Computed values

formula & symmetry & system & theory & remark & result & measured \\
\hline
CuAl6 & I4/mmm & -2.25% biaxial strain in the (001) plane & r2SCAN & - & theoretical band gap 0.00 eV & - \\
hexagonal KO$_3$Ru & P6$_3$/mmc & - & r2SCAN & - & bulk modulus 136 GPa & - \\
TiFeAs & P4/nmm & - & r2SCAN & - & log moment slope with log volume 1.18; hydrostatic bulk modulus 149 GPa & - \\
orthorhombic KNaTe & Pnma & substitutional Nd on the Na site (Nd$_{\mathrm{Na}}$) & r²SCAN+rVV10 with HSE06 band edges & further charges may be stable; 4f levels left out & transition level above valence band (+2/+1) 2.08 eV; transition level below conduction band (+2/+1) 0.81 eV; transition level above valence band (+1/0) 2.77 eV; transition level below conduction band (+1/0) 0.12 eV & - \\
mercury beryllium telluride (HgBeTe2) & No. 122 & - & r²SCAN+rVV10 & - & electron density of states mass 1.0 m_e; effective density of conduction states at 300 K 2.7e+19 per cm³; distance to the next conduction band 0.00 eV; hole mass 0.50 m_e; hole density of states mass 0.72 m_e; effective density of valence states at 300 K 1.5e+19 per cm³ & - \\
orthorhombic La$_4$PdPt$_3$ & Pmm2 & - & r2SCAN & - & permittivity at 633 nm (ε1) 2.5; permittivity at 633 nm (ε2) 14 & - \\
GaAlP2S8 & P222 & electrons & r²SCAN with spin–orbit coupling & - & highest power factor over relaxation time (300 K) 13 ×10¹⁰ W/(m K² s); highest power factor over relaxation time (600 K) 18 ×10¹⁰ W/(m K² s); highest power factor over relaxation time (900 K) 22 ×10¹⁰ W/(m K² s) & - \\
rhombohedral Ba$_3$NaO$_6$Ta & R$\bar{3}$c & - & r2SCAN & - & rms displacement along one axis at 0 K (Na) 0.063 Å; rms displacement along one axis at 0 K (Ba) 0.036 Å; rms displacement along one axis at 0 K (Ta) 0.028 Å; rms displacement along one axis at 0 K (O) 0.061 Å & - \\
hexagonal CuPbTb & P6$_3$mc & negative charge carriers (e⁻) & r²SCAN with spin–orbit coupling & The undoped crystal's own electrons and holes change the coefficient by 10 μV/K or more up to 10²¹ per cm³ at 300 K, up to 10²¹ at 600 K and up to 10²¹ at 900 K, and the second set's often at heavier doping and lower temperature too. Those values hang on the overlap, and on giving electrons and holes the same relaxation time. r2SCAN can close a real gap. In the DFT code and without spin-orbit coupling, HSE06 gives these bands no gap & highest power factor over relaxation time (300 K) 2.3 ×10¹⁰ W/(m K² s); highest power factor over relaxation time (600 K) 8.9 ×10¹⁰ W/(m K² s); highest power factor over relaxation time (900 K) 17 ×10¹⁰ W/(m K² s) & - \\
β-P$_4$Ru & P$\bar{1}$ & - & RPBE & - & volume 16.0 Å³/atom & volume = 15.44 Å³/atom (diffraction) \\
monoclinic GeH$_3$K & P2$_1$/m & substitutional Li on the Ge site (Li$_{\mathrm{Ge}}$), host decomposition products as atomic reservoirs & r²SCAN with HSE06 band edges & - & formation energy with Fermi level in mid gap 1.13 eV & - \\
CaMoSbO6 & C2/c & at 600 K & r²SCAN+U & - & lattice thermal conductivity within one 100 nm grain (a) 2.1 W/(m K); lattice thermal conductivity within one 100 nm grain (b) 2.0 W/(m K); lattice thermal conductivity within one 100 nm grain (c) 1.1 W/(m K) & - \\
tetragonal Ga$_4$GeMg$_2$ & I4/mmm & - & r²SCAN+rVV10 & - & formation energy -0.10 eV/atom & - \\
hexagonal HoMn$_2$ & P6$_3$/mmc & - & r2SCAN & - & largest spin moment within a sphere without 4f moments 3.85 μB; best other order less best altermagnet -178 meV per magnetic atom & - \\
orthorhombic BiO$_4$P & Cmcm & - & r²SCAN+D4 & - & volume 13.2 Å³/atom & BiO4P (P21/m): volume = 13.44 Å³/atom (diffraction) \\
(SiO$_2$)$_{0.684}$(Al$_2$O$_3$)$_{0.237}$(B$_2$O$_3$)$_{0.079}$ glass & - & - & r²SCAN+rVV10 & a learned potential made the glass & harmonic heat capacity (500 K) 1.01 J/(g K); harmonic heat capacity (600 K) 1.07 J/(g K) & - \\